Calculated properties

Formula	Space group	Theory	Result	expt.
RaSnCl₆	R3̄	r2SCAN+rVV10	calculated band gap Eg 3.20 eV	-
Rb₂LiAlF₆	P4/mmm	r²SCAN	density 3.97 g cm⁻³; energy relative to competing phases 31 meV per atom; cohesive energy 4.63 eV/atom	-
Li₃Co₂Si₂	R3̄m	r²SCAN	density 3.93 g cm⁻³; cohesive energy 3.66 eV/atom; DOS at EF 0.30 per eV per atom	-
ZrPtSi	F-43m	PET-OMAD-S (machine-learned potential)	volume per atom 18.7 A^3/atom	ZrPtSi (Pnma): volume = 16.17 Å³/atom (295 K, diffraction)